First-principles data

| Formula | Symmetry | System | Theory | Remark | Result | measured |
|---|---|---|---|---|---|---|
| tetragonal molybdenum monoboride (001)/hexagonal ruthenium (10-10) junction | - | - | r²SCAN+rVV10 | - | work of separation 5.28 J/m²; shortest distance across 1.97 Å; contact potential -0.175 eV | - |
| cubic SnLa₃O | Pm-3m | - | DFT-HSE06 | - | density of states within about 0.2 eV of the Fermi level 0.760 states/eV per atom | - |
| rock-salt rubidium chloride | - | - | r²SCAN+rVV10 | - | bulk modulus 19 GPa | bulk modulus 15.6 GPa (ultrasonic) |
| Mg4SnSe6 | Cc | Mg vacancy, site 4a at 0.15 0.38 0.48, in the growth that favours it most | r²SCAN+rVV10 with HSE06 band edges | further charges may be stable | formation energy with Fermi level in mid gap 1.08 eV | - |
| rhombohedral IGZO (ZnInGaO₄) | R3m | W on the Zn site | DFT-HSE06 | - | transition level above valence band (+4/+3) 1.92 eV; transition level below conduction band (+4/+3) 1.10 eV | - |
| tetragonal Ga₂TeSe₂ | I4₁md | - | rev-vdW-DF2 | - | volume 28.8 Å³ per atom | volume 28.26 Å³/atom (diffraction) |
| orthorhombic HgLaRbSe₃ | Cmcm | - | r²SCAN+rVV10 | - | mean Bader charge (Rb) 0.82 e; mean Bader charge (La) 1.85 e; mean Bader charge (Hg) 0.22 e; mean Bader charge (Se) -0.96 e | - |
| chalcopyrite-type zinc tin antimonide | - | biaxial ε_∥ = +0.75%, (110) plane | SevenNet-0+D3(BJ) (machine-learned potential) | - | lowest optical phonon at the zone centre (negative if imaginary) 37.94 cm⁻¹ | - |